Simulation summary

GGA-PBEsol run on In2AlP2Sb (space group #156) finished: single-crystal elastic constant C44 = 23.03 GPa, Voigt-Reuss-Hill Poisson ratio ν_VRH = 0.303, empirical Vickers hardness estimate = 4.052 GPa, isotropic aggregate VP = 4.534 km/s, transverse elastic wave velocity in the polycrystal = 2.410 km/s, Debye temperature (elastic) = 269.4 K
PET-MAD-S 1.6 (machine-learned potential) run on MgZnSe2 (space group #115) finished: single-crystal elastic constant C44 = 30.54 GPa, Voigt-Reuss-Hill Poisson ratio ν_VRH = 0.315, isotropic aggregate VP = 4.471 km/s, transverse elastic wave velocity in the polycrystal = 2.322 km/s, Debye temperature (elastic) = 266.4 K
PET-OMAD-S (machine-learned potential) run on NbAs (space group #109) finished: single-crystal elastic constant C44 = 76.70 GPa, Voigt-Reuss-Hill Poisson ratio ν_VRH = 0.290, isotropic aggregate VP = 5.618 km/s, transverse elastic wave velocity in the polycrystal = 3.053 km/s, Debye temperature (elastic) = 392.8 K [experimental value: Debye temperature = 450 K (Weyl semimetal phase, single crystal, calorimetric, thermal relaxation calorimetry)]
MACE-MPA-0 (machine-learned potential) run on Pt2Ni2GeSi (space group #187) finished: single-crystal elastic constant C44 = 31.00 GPa
MACE-MPA-0 (machine-learned potential) run on InI (space group #194), using the LaI cell parameters finished: single-crystal elastic constant C44 = 18.91 GPa, Voigt-Reuss-Hill Poisson ratio ν_VRH = 0.318, isotropic aggregate VP = 2.584 km/s, transverse elastic wave velocity in the polycrystal = 1.335 km/s, Debye temperature (elastic) = 138.2 K
PET-OMAD-S (machine-learned potential) run on chalcopyrite ZnSnAs2 (space group I-42d) finished: single-crystal elastic constant C44 = 38.76 GPa, Voigt-Reuss-Hill Poisson ratio ν_VRH = 0.287, isotropic aggregate VP = 4.181 km/s, transverse elastic wave velocity in the polycrystal = 2.286 km/s, Debye temperature (elastic) = 259.4 K [experimental value: transverse speed of sound = 2.49 km/s, Debye temperature = 271 K (from data near 4 K, thermal conductivity)]
GGA-PBEsol run on Mo (space group #229) finished: single-crystal elastic constant C44 = 107.3 GPa, Voigt-Reuss-Hill Poisson ratio ν_VRH = 0.305, isotropic aggregate VP = 6.585 km/s, transverse elastic wave velocity in the polycrystal = 3.490 km/s, Debye temperature (elastic) = 467.4 K [experimental value: C44 = 109.2 GPa (single crystal, 273 K), Poisson's ratio = 0.31 (polycrystal, arc-cast), longitudinal speed of sound = 6300 m/s (typical value), transverse speed of sound = 3.4 km/s (293 K), Debye temperature = 450 K (bcc)]
GGA-PBEsol run on L12 TaCo3 (space group #221) finished: single-crystal elastic constant C44 = 190.1 GPa, Voigt-Reuss-Hill Poisson ratio ν_VRH = 0.265, isotropic aggregate VP = 6.089 km/s, transverse elastic wave velocity in the polycrystal = 3.441 km/s, Debye temperature (elastic) = 504.3 K
GGA-PBEsol run on YCdPb (space group #216) finished: single-crystal elastic constant C44 = 7.77 GPa, Voigt-Reuss-Hill Poisson ratio ν_VRH = 0.435, isotropic aggregate VP = 2.735 km/s, transverse elastic wave velocity in the polycrystal = 0.927 km/s, Debye temperature (elastic) = 103.5 K
EAM (force field) run on WMoCuAl5 (space group #123) finished: single-crystal elastic constant C44 = 44.85 GPa, Voigt-Reuss-Hill Poisson ratio ν_VRH = 0.347, isotropic aggregate VP = 4.798 km/s, transverse elastic wave velocity in the polycrystal = 2.324 km/s, Debye temperature (elastic) = 307.4 K
GGA-PBEsol run on fluorite-type BaCl2 finished: single-crystal elastic constant C44 = 10.82 GPa, Voigt-Reuss-Hill Poisson ratio ν_VRH = 0.330, isotropic aggregate VP = 3.741 km/s, transverse elastic wave velocity in the polycrystal = 1.886 km/s, Debye temperature (elastic) = 198.9 K
PET-MAD-S 1.6 (machine-learned potential) run on K2PdF4 (space group #123) finished: single-crystal elastic constant C44 = 11.84 GPa, Voigt-Reuss-Hill Poisson ratio ν_VRH = 0.274, isotropic aggregate VP = 3.559 km/s, transverse elastic wave velocity in the polycrystal = 1.986 km/s, Debye temperature (elastic) = 250.8 K
LDA run on Hg2ZnTe3 (space group I-4m2) finished: single-crystal elastic constant C44 = 24.40 GPa, Voigt-Reuss-Hill Poisson ratio ν_VRH = 0.347, isotropic aggregate VP = 3.120 km/s, transverse elastic wave velocity in the polycrystal = 1.508 km/s, Debye temperature (elastic) = 160.1 K
PET-OMAD-S (machine-learned potential) run on zircon-type LuPO4 (space group I41/amd) finished: single-crystal elastic constant C44 = 51.40 GPa, Voigt-Reuss-Hill Poisson ratio ν_VRH = 0.253, isotropic aggregate VP = 5.708 km/s, transverse elastic wave velocity in the polycrystal = 3.282 km/s, Debye temperature (elastic) = 477.9 K [experimental value: C44 = 84.6 GPa (Brillouin scattering), Poisson's ratio = 0.31 (Hill average of elastic constants measured by Brillouin scattering), longitudinal speed of sound = 6.396 km/s (single crystal, Hill average of earlier measured single-crystal elastic constants), transverse speed of sound = 3.351 km/s (single crystal, Hill average of earlier measured single-crystal elastic constants), Debye temperature = 495 K (as a Hill average, from the elastic constants)]
PET-OMAD-S (machine-learned potential) run on TaNbWC3 (space group I4mm) finished: single-crystal elastic constant C44 = 101.9 GPa, Voigt-Reuss-Hill Poisson ratio ν_VRH = 0.300, isotropic aggregate VP = 6.289 km/s, transverse elastic wave velocity in the polycrystal = 3.360 km/s, Debye temperature (elastic) = 506.3 K
PET-MAD-S 1.6 (machine-learned potential) run on RbN3 (space group #123) finished: single-crystal elastic constant C44 = 2.96 GPa, Voigt-Reuss-Hill Poisson ratio ν_VRH = 0.340
PET-OMAD-S (machine-learned potential) run on BaAgSb (space group #194) finished: single-crystal elastic constant C44 = 24.16 GPa, Voigt-Reuss-Hill Poisson ratio ν_VRH = 0.233, isotropic aggregate VP = 3.378 km/s, transverse elastic wave velocity in the polycrystal = 1.992 km/s, Debye temperature (elastic) = 210.4 K
PET-MAD-S 1.6 (machine-learned potential) run on NbTiN2 (space group P4/nmm) finished: single-crystal elastic constant C44 = 82.67 GPa, Voigt-Reuss-Hill Poisson ratio ν_VRH = 0.307, isotropic aggregate VP = 8.023 km/s, transverse elastic wave velocity in the polycrystal = 4.232 km/s, Debye temperature (elastic) = 649.9 K
PET-OMat-S (machine-learned potential) run on AgAl (space group P63/mmc) finished: single-crystal elastic constant C44 = 30.10 GPa, Voigt-Reuss-Hill Poisson ratio ν_VRH = 0.356, isotropic aggregate VP = 4.299 km/s, transverse elastic wave velocity in the polycrystal = 2.030 km/s, Debye temperature (elastic) = 265.2 K
PET-OMAD-S (machine-learned potential) run on matlockite-type BaFCl (space group P4/nmm) finished: single-crystal elastic constant C44 = 19.11 GPa, Voigt-Reuss-Hill Poisson ratio ν_VRH = 0.314, isotropic aggregate VP = 3.867 km/s, transverse elastic wave velocity in the polycrystal = 2.015 km/s, Debye temperature (elastic) = 237.1 K [experimental value: C44 = 20.4 GPa (sound velocities)]
MACE-MPA-0 (machine-learned potential) run on VZr2CN2 (space group #107) finished: single-crystal elastic constant C44 = 107.5 GPa, Voigt-Reuss-Hill Poisson ratio ν_VRH = 0.260, isotropic aggregate VP = 7.954 km/s, transverse elastic wave velocity in the polycrystal = 4.533 km/s, Debye temperature (elastic) = 662.0 K
LDA run on antifluorite Li2O, at 10 gigapascals finished: single-crystal elastic constant C44 = 85.66 GPa, Voigt-Reuss-Hill Poisson ratio ν_VRH = 0.211, isotropic aggregate VP = 10.40 km/s, transverse elastic wave velocity in the polycrystal = 6.292 km/s, Debye temperature (elastic) = 1085 K [experimental value: Li2O (Fm-3m) at ambient pressure: C44 = 59 GPa (300 K, inelastic neutron scattering)]
r²SCAN run on Li2CuSn (space group #216) finished: single-crystal elastic constant C44 = 58.73 GPa, Voigt-Reuss-Hill Poisson ratio ν_VRH = 0.230, isotropic aggregate VP = 4.484 km/s, transverse elastic wave velocity in the polycrystal = 2.655 km/s, Debye temperature (elastic) = 351.8 K
rev-vdW-DF2 run on hexagonal graphite (C) finished: single-crystal elastic constant C44 = 2.44 GPa, Voigt-Reuss-Hill Poisson ratio ν_VRH = 0.218 [experimental value: C44 = 3.84 GPa (graphite, from TA phonon dispersion slope, inelastic neutron scattering), Poisson's ratio = 0.31 (graphite, polycrystal, 298 K, isotropic graphite, extrapolated to zero porosity)]